{"compound": "Ba4SnTeS4", "space_group": "P4/nmm", "method": "DFT-r2SCAN", "density ρ [g/cm^3]": 4.63, "E_compound − E_competing phases [meV/atom]": 23, "atomisation energy per atom [eV atom⁻¹]": 4.52}
{"compound": "alpha-GeTe", "method": "HSE06@PBE", "calculated lowest direct band-gap energy E_dir [eV]": 1.052}
{"compound": "chalcopyrite ZnGeAs2", "space_group": "I-42d", "method": "rev-vdW-DF2", "formation energy [eV atom⁻¹]": -0.15, "experiment": "formation enthalpy = -73.2 kJ/mol"}
{"compound": "Ba2Cl2Se", "space_group": "P-3m1, trigonal", "method": "DFT-HSE06", "calculated direct gap Eg^dir [eV]": 4.35}
{"compound": "rock-salt CdS", "space_group": "Fm-3m, cubic", "method": "DFT-PBEsol", "atomic volume [Å3/atom]": 19.6, "experiment": "CdS (F-43m): volume = 24.81 Å³/atom (diffraction)"}
{"compound": "Sb5Si3Zr4", "space_group": "P-4m2, tetragonal", "method": "r2SCAN+rVV10", "width of the energy window where the principal components of Re ε differ in sign [eV]": 0.00, "chroma": 3, "lightness in CIE L*a*b* colour space": 78, "red–green coordinate a*": -3, "b*": 0.00, "lowest of the three principal plasma energies [eV]": 1.79}
{"compound": "Cs2O3Sn2", "space_group": "I2_13, cubic", "method": "r2SCAN+rVV10, calibrated", "isomer shift δ(¹¹⁹Sn) [mm/s]": 2.18}
{"compound": "L12 Pd3Ti", "space_group": "Pm-3m, cubic", "method": "rSCAN", "mean carrier speed at the Fermi energy [10⁵ m/s]": 2.657}
{"compound": "K2Pd3S4", "space_group": "Fddd", "method": "DFT-HSE06", "calculated band gap [eV]": 2.23}
{"compound": "BBaH5", "space_group": "Pmmn, orthorhombic", "method": "DFT-HSE06", "calculated band gap [eV]": 4.25}
{"compound": "C3N", "space_group": "R-3m, rhombohedral", "method": "DFT-r2SCAN", "magnetic moment [μB/atom]": 0.00}
{"compound": "Co7Fe9", "space_group": "Pm-3m, cubic", "method": "DFT-r2SCAN", "atomic volume [Å3/atom]": 11.4}